Computed values

GGA-PBEsol predicts that CaZrP2 [R-3m] has an absolute entropy at 298.15 K of 105.00 J/(mol K).
GGA-PBEsol gives Al2SrC2 [P-3m1] an absolute entropy at 298.15 K of 85.75 J/(mol K).
GGA-PBEsol predicts that RuV2 [I4/mmm] has an absolute entropy at 298.15 K of 75.99 J/(mol K).
In the lab, TiAl3 (γ, I4/mmm) shows a standard entropy of 94.6 J/(mol K) (298 K). r²SCAN predicts that TiAl3 [P63/mmc] has an absolute entropy at 298.15 K of 91.12 J/(mol K).
GGA-PBEsol gives Ag2CaS2 [P-3m1] an absolute entropy at 298.15 K of 189.50 J/(mol K).
r²SCAN predicts that WC-type molybdenum mononitride (MoN) has an absolute entropy at 298.15 K of 38.66 J/(mol K).
PET-OMAD-S (machine-learned potential) gives TaMo2W [P4/mmm] an absolute entropy at 298.15 K of 125.88 J/(mol K).
PET-OMAD-S (machine-learned potential) gives VGeSi [I4mm] an absolute entropy at 298.15 K of 71.64 J/(mol K).
PET-OMAD-S (machine-learned potential) gives InTi2 [P63/mmc] an absolute entropy at 298.15 K of 98.31 J/(mol K).
PET-OMAD-S (machine-learned potential) predicts that O3-ScNaO2 has an absolute entropy at 298.15 K of 74.00 J/(mol K).
GGA-PBEsol gives NiAs-type BiRh an absolute entropy at 298.15 K of 86.48 J/(mol K).
r²SCAN gives TiAlC2 [P4/mmm] an absolute entropy at 298.15 K of 60.44 J/(mol K).
PET-OMAD-S (machine-learned potential) predicts that Mg2BaAs2 [I4/mmm] has an absolute entropy at 298.15 K of 178.70 J/(mol K).
GGA-PBEsol predicts that InAlN2 [P3m1] has an absolute entropy at 298.15 K of 67.68 J/(mol K).
Measurements on Ba (Im-3m) find a standard entropy of 62.5 J/(mol K) (298.15 K, evaluated compilation). GGA-PBEsol predicts that hcp barium metal (Ba) (relaxed from Cmcm) has an absolute entropy at 298.15 K of 62.41 J/(mol K).
Experimentally, TiAl (δ) has a standard entropy of 52.3 J/(mol K) (298 K). GGA-PBEsol gives titanium aluminide (TiAl) [P63/mmc] an absolute entropy at 298.15 K of 54.60 J/(mol K).
r²SCAN predicts that AlCdSbSe [R3m] has an absolute entropy at 298.15 K of 148.64 J/(mol K).
r²SCAN gives scandium monotelluride (ScTe) [P-6m2] an absolute entropy at 298.15 K of 75.82 J/(mol K).
PET-OMAD-S (machine-learned potential) predicts that ordered Ga0.5Al0.5N [R3m] has an absolute entropy at 298.15 K of 26.86 J/(mol K).
r²SCAN gives dihafnium sulfide (Hf2S) [P-3m1] an absolute entropy at 298.15 K of 99.09 J/(mol K).
Experiment gives ZnSe (F-43m) at ambient pressure a standard entropy of 16.8 cal/(mol K) (298 K). GGA-PBEsol predicts that wurtzite zinc(II) selenide (ZnSe) [P63mc] (at p = 1 GPa) has an absolute entropy at 298.15 K of 72.26 J/(mol K).
PET-OMAD-S (machine-learned potential) gives Sr2SeTe [R-3m] an absolute entropy at 298.15 K of 174.40 J/(mol K).
PET-OMAD-S (machine-learned potential) gives CuCNSe [R3m] an absolute entropy at 298.15 K of 118.64 J/(mol K).
Experimentally, CaO (lime, Fm-3m) has a standard entropy of 38.1 J/(mol K) (298.15 K). GGA-PBEsol gives quicklime (CaO) [P63/mmc] an absolute entropy at 298.15 K of 41.00 J/(mol K).
GGA-PBEsol gives MgCd2S3 [P-3m1] an absolute entropy at 298.15 K of 204.42 J/(mol K).
r²SCAN gives Ag3Ga [P-6m2] an absolute entropy at 298.15 K of 175.56 J/(mol K).
GGA-PBEsol predicts that tin arsenide (SnAs) [P63/mmc] has an absolute entropy at 298.15 K of 85.78 J/(mol K).
GGA-PBEsol predicts that CaBe2P2 [P-3m1] has an absolute entropy at 298.15 K of 93.40 J/(mol K).
r²SCAN gives potassium tetrachloroplatinate(II) (K2PtCl4) [P4/mmm] an absolute entropy at 298.15 K of 270.62 J/(mol K).
GGA-PBEsol predicts that BaAg2S2 [I4/mmm] has an absolute entropy at 298.15 K of 213.80 J/(mol K).
GGA-PBEsol predicts that platinum monoboride (PtB) [P-3m1] has an absolute entropy at 298.15 K of 47.80 J/(mol K).